Simulation summary

Within LDA, Cd3HgS2Se2 in R3m is found to have a theoretical energy gap of 0.15 eV. Pd3Au2Ga2 in C2/m was studied in optB88-vdW, where its theoretical energy gap equals 0.00 eV. A two-dimensional crystal of Hf3Ta2Se10 in C2/m (1 layer) was studied in BEEF-vdW, where its theoretical energy gap equals 0.00 eV. Within HSE06, Rb7InGe8Te12 in R3 is found to have a theoretical energy gap of 1.90 eV. CS2 in Cmce (at 1.5 GPa) was studied in HSE06+D3(BJ), where its theoretical energy gap equals 3.45 eV. Zr3TiN4 in R-3m was studied in HSE06, where its theoretical energy gap equals 0.00 eV. Within HSE06, SrGe2F6 in C2/m is found to have a theoretical energy gap of 4.98 eV. Within PBEsol, PbSrNBr in R3m is found to have a theoretical energy gap of 1.65 eV. Within r2SCAN+rVV10, Tl2GeIBrCl2 in I4mm is found to have a theoretical energy gap of 1.51 eV. Within HSE06, delta-AuSn in P63/mmc (+1.2% biaxial strain in the (0001) plane) is found to have a theoretical energy gap of 0.00 eV. As measured, unstrained AuSn (B8_1, P63/mmc) has a band gap of 0 eV (a metal, no gap). Within PBEsol, Ag2TiSe3 in Imm2 is found to have a theoretical energy gap of 0.73 eV. ZrFe2Sn in Fm-3m was studied in r2SCAN (remark: doubtful: a missing or small moment may come from starting with too little spin, or none), where its theoretical energy gap equals 0.42 eV. KPuVO5 in C2/c was studied in HSE06, where its theoretical energy gap equals 2.57 eV. TlPd2Se3 in P-3m1 was studied in HSE06, where its theoretical energy gap equals 0.55 eV. Within M06-SX, Zr2GeBiTe2 in P-4m2 is found to have a theoretical energy gap of 0.00 eV. AgAuS in P21/m (-2% biaxial strain in the (100) plane) was studied in vdW-DF-cx, where its theoretical energy gap equals 0.20 eV. Within HSE06, PdCrTiO6 in P42nm is found to have a theoretical energy gap of 1.95 eV. a (11-20)-oriented Ca2LaAg2Ge2 surface in R-3m (9.1 Å film) was studied in r2SCAN+SOC, where its theoretical energy gap equals 0.00 eV. Within r2SCAN+rVV10, HoYSe2Br2 in Pmm2 (remark: 4f levels left out) is found to have a theoretical energy gap of 2.68 eV. Within HSE06, NiZr2Se4 in Cm is found to have a theoretical energy gap of 0.39 eV. double perovskite Ba2CoWO6 was studied in r2SCAN+D4, where its theoretical energy gap equals 1.03 eV. Experiment gives it a band gap of 2.46 eV (powder, diffuse reflectance). A two-dimensional crystal of V2CdBr6 in C2/m (2 layers) was studied in HSE12 (remark: not the ground state), where its theoretical energy gap equals 3.95 eV. Within MN15-L, TaMo3Au2 in Amm2 is found to have a theoretical energy gap of 0.00 eV. MgZn7O8 in P3m1 was studied in DD-RSH-CAM with spin-orbit coupling, where its theoretical energy gap equals 4.37 eV. SnGe11Si2 in R3m (at 2 GPa) was studied in HSE06, where its theoretical energy gap equals 0.49 eV. NaNCO in R3m (at 2.5 GPa) was studied in PBEsol, where its theoretical energy gap equals 4.46 eV. Within HSE06, C10H14MnN4O8 in P-1 is found to have a theoretical energy gap of 2.58 eV. 1T-hafnium(IV) selenide (at 3 GPa) was studied in r2SCAN+D3(BJ), where its theoretical energy gap equals 0.42 eV. Experiment gives HfSe2 (P-3m1) at ambient pressure a band gap of 1.1 eV. Within HSE06, BaCuS3 in P21 is found to have a theoretical energy gap of 0.00 eV. Within HSE06, Na3CeF8 in Pm-3m is found to have a theoretical energy gap of 0.00 eV. Within r2SCAN, CdGaSbO5 in C2/c is found to have a theoretical energy gap of 2.26 eV. MgCu2SiS3Se in Cm was studied in HSE06, where its theoretical energy gap equals 2.68 eV.